Calculated properties

K2Mg(CO3)2 (R-3m) / vdW-DF-cx, Reuss's bound, as under hydrostatic pressure / bulk modulus 50 GPa; vs lab value: bulk modulus 57 GPa (single crystal, synchrotron single-crystal XRD in a diamond-anvil cell)